First-principles data

According to r2SCAN+U, Mn7CrO16 (space group P2/m) has a shear modulus of 72.0 GPa, a Young's modulus E of 178 GPa, a transverse contraction ratio of 0.24, a mass density of 4.35 g/cm³, an incompressibility K of 112 GPa and a universal elastic anisotropy index of 0.52. At the r²SCAN level, La3Pd4In2 (space group C2/m) shows a shear modulus of 22.8 GPa, a Young's modulus E of 62.2 GPa, a transverse contraction ratio of 0.37, a mass density of 8.29 g/cm³, an incompressibility K of 76.1 GPa and a universal elastic anisotropy index of 0.45. According to r²SCAN, Ta2FeRh9 (space group P4/mmm) has a shear modulus of 149 GPa, a Young's modulus E of 378 GPa, a transverse contraction ratio of 0.27, a mass density of 13.2 g/cm³, an incompressibility K of 269 GPa and a universal elastic anisotropy index of 0.39. At the r2SCAN+U level, CaTi2O4-type MgCr2O4 shows a shear modulus of 105 GPa, a Young's modulus E of 268 GPa, a transverse contraction ratio of 0.28, a mass density of 4.87 g/cm³, an incompressibility K of 202 GPa and a universal elastic anisotropy index of 1.2. Experimentally, it has a bulk modulus of 185.4 GPa (with its pressure derivative fixed at 4, by x-ray diffraction under pressure). Experimentally, MgCr2O4 (magnesiochromite, Fd-3m) has a density of 4.415 g/cm³ (X-ray density). According to r²SCAN, NbFe2Ni8 (space group C2/m) has a shear modulus of 84.8 GPa, a Young's modulus E of 224 GPa, a transverse contraction ratio of 0.32, a mass density of 8.95 g/cm³, an incompressibility K of 206 GPa and a universal elastic anisotropy index of 1.0. According to r²SCAN, ScNiGe (space group Pnma) has a shear modulus of 68.7 GPa, a Young's modulus E of 176 GPa, a transverse contraction ratio of 0.28, a mass density of 6.34 g/cm³, an incompressibility K of 132 GPa and a universal elastic anisotropy index of 0.22. According to r²SCAN, BaMgGa2Al (space group I-4m2) has a shear modulus of 39.2 GPa, a Young's modulus E of 93.1 GPa, a transverse contraction ratio of 0.19, a mass density of 4.56 g/cm³, an incompressibility K of 49.5 GPa and a universal elastic anisotropy index of 0.34. According to r2SCAN+rVV10, Ca2NI (space group R-3m) has a shear modulus of 38 GPa and a Young's modulus E of 94 GPa. According to r²SCAN, CaAuF5 (space group P-1) has a shear modulus of 12.1 GPa, a Young's modulus E of 30.9 GPa, a transverse contraction ratio of 0.27, a mass density of 4.64 g/cm³, an incompressibility K of 17.4 GPa and a universal elastic anisotropy index of 12. At the r2SCAN+U level, SrLa2Cr2O7 (space group I4/mmm) shows a shear modulus of 94.5 GPa, a Young's modulus E of 239 GPa, a transverse contraction ratio of 0.26, a mass density of 6.32 g/cm³, an incompressibility K of 168 GPa and a universal elastic anisotropy index of 0.08. According to r²SCAN, La2(SeO3)2(SeO4) (space group C2/c) has a shear modulus of 25 GPa and a Young's modulus E of 67 GPa. At the r2SCAN+U level, GaCr(BO3)2 (space group R-3) shows a shear modulus of 122 GPa, a Young's modulus E of 308 GPa, a transverse contraction ratio of 0.26, a mass density of 4.61 g/cm³, an incompressibility K of 208 GPa and a universal elastic anisotropy index of 0.58. At the r²SCAN level, CaWN3 (space group C2/m) shows a shear modulus of 43.3 GPa, a Young's modulus E of 116 GPa, a transverse contraction ratio of 0.34, a mass density of 6.10 g/cm³, an incompressibility K of 124 GPa and a universal elastic anisotropy index of 0.98. At the r²SCAN level, La2W2O9 (space group P-1) shows a shear modulus of 42.6 GPa, a Young's modulus E of 112 GPa, a transverse contraction ratio of 0.32, a mass density of 7.47 g/cm³, an incompressibility K of 95.0 GPa and a universal elastic anisotropy index of 0.97. At the r²SCAN level, Al (space group R-3m) shows a shear modulus of 34.2 GPa, a Young's modulus E of 91.2 GPa, a transverse contraction ratio of 0.33, a mass density of 2.80 g/cm³, an incompressibility K of 90.1 GPa and a universal elastic anisotropy index of 0.35. Measurements on Al (Fm-3m) find a Poisson's ratio of 0.33 (>99.5% pure) and a bulk modulus of 75 GPa (293 K). Measurements on Al (cubic, Fm-3m) find a density of 2.7 g/cm³ (293 K). Measurements on Al (fcc, Fm-3m) find a shear modulus of 26.2 GPa (99.996 mass% purity) and a Young's modulus of 68.9 GPa. According to r²SCAN, Y2Ir4GaGe3 (space group P-4m2) has a shear modulus of 43.5 GPa, a Young's modulus E of 120 GPa, a transverse contraction ratio of 0.38, a mass density of 11.6 g/cm³, an incompressibility K of 173 GPa and a universal elastic anisotropy index of 0.32.